non-crystalline Zn0.35Si0.3W0.2Sn0.15O1.85 / r2SCAN+rVV10 (remark: a learned potential made the glass) / vibrational entropy at 300 K: 2.39 k_B per atom / zero-point energy: 79.1 meV/atom
In1 O8 P2 Y1 (I-4m2, #119) / r2SCAN / vibrational entropy (50 K): 10 J/(mol K) / vibrational entropy (100 K): 43 J/(mol K) / vibrational entropy (200 K): 125 J/(mol K) / vibrational entropy (298 K): 194 J/(mol K) / vibrational entropy (600 K): 358 J/(mol K) / vibrational entropy (1000 K): 497 J/(mol K)
Sc4As3P (Cmmm) / r2SCAN / energy above hull: 4 meV/atom / cohesive energy: 5.13 eV/atom / states at Fermi level: 0.11 per eV per atom / unenhanced Sommerfeld coefficient: 2.00 mJ/(mol K²) / density: 4.50 g/cm³
Ge1 Ni1 Sr1 (P4/nmm, #129) / PBEsol+DMFT / electronic heat capacity coefficient γ: 7.008 mJ/(mol K²)
S1 Se7 V2 W2 (P3m1, #156) / PBEsol+DMFT / electronic heat capacity coefficient γ: 30.71 mJ/(mol K²)
Pu1 Te3 Tl2 (C2/m, #12) / r2SCAN+rVV10 / energy above hull: 45 meV/atom / cohesive energy: 3.40 eV/atom / states at Fermi level: 0.61 per eV per atom / unenhanced Sommerfeld coefficient: 8.64 mJ/(mol K²) / density: 8.15 g/cm³ / formation energy with spin-orbit coupling: -0.716 eV/atom
Ag3 Ni5 (Fmmm, #69), -3.6% uniaxial deformation along [100], cell otherwise fixed / PBEsol+DMFT / electronic heat capacity coefficient γ: 115.12 mJ/(mol K²)
non-crystalline Ta0.73Ti0.27O2.365 / r2SCAN+rVV10 (remark: a learned potential made the glass) / vibrational entropy at 300 K: 2.37 k_B per atom / zero-point energy: 72.3 meV/atom
Ac2 Na1 O6 Pt1 (P2_1/c, #14) / r2SCAN / energy above hull: 0.0 meV/atom / cohesive energy: 5.49 eV/atom / states at Fermi level: 0.41 per eV per atom / unenhanced Sommerfeld coefficient: 9.8 mJ/(mol K²) / density: 9.10 g/cm³ / formation energy with spin-orbit coupling: -2.415 eV/atom
α-FeSi2 / PBEsol+DMFT / electronic heat capacity coefficient γ: 2.655 mJ/(mol K²)
MnP-type PtGe (Pnma) / PBEsol with the coupling to phonons / Sommerfeld coefficient γ: 1.55 mJ/(mol K²); vs experiment: Sommerfeld coefficient 1.39 mJ/(mol K²) (below 6 K, from the heat capacity, on a polycrystal)
Fe2 Sc1 Si2 (Pbcm, #57) / r2SCAN / isochoric heat capacity (50 K): 9.5 J/(mol K) / isochoric heat capacity (100 K): 45.5 J/(mol K) / isochoric heat capacity (200 K): 90.5 J/(mol K) / isochoric heat capacity (298 K): 107.0 J/(mol K) / isochoric heat capacity (600 K): 120.0 J/(mol K) / isochoric heat capacity (1000 K): 123.0 J/(mol K)
Au1 Hf4 In1 (P4/mmm, #123) / r2SCAN / energy above hull: 9 meV/atom / cohesive energy: 5.54 eV/atom / states at Fermi level: 0.55 per eV per atom / unenhanced Sommerfeld coefficient: 7.74 mJ/(mol K²) / density: 13.38 g/cm³ / formation energy with spin-orbit coupling: -0.341 eV/atom
N1 S5 Sc6 (C2/m, #12) / r2SCAN / energy above hull: 52 meV/atom / cohesive energy: 5.72 eV/atom / states at Fermi level: 0.45 per eV per atom / unenhanced Sommerfeld coefficient: 12.7 mJ/(mol K²) / density: 3.68 g/cm³
amorphous Al60Sr40 oxide / r2SCAN+rVV10 (remark: a learned potential made the glass) / vibrational entropy at 300 K: 2.30 k_B per atom / zero-point energy: 75.7 meV/atom
Al1 F3 (Im-3, #204) / r2SCAN / vibrational entropy (50 K): 2.4 J/(mol K) / vibrational entropy (100 K): 12.4 J/(mol K) / vibrational entropy (200 K): 40.4 J/(mol K) / vibrational entropy (298 K): 66.8 J/(mol K) / vibrational entropy (600 K): 125.6 J/(mol K) / vibrational entropy (1000 K): 174.0 J/(mol K); vs experiment: Al1 F3 (hexagonal, R-3c): standard entropy 66.4 J/(mol K) (298 K)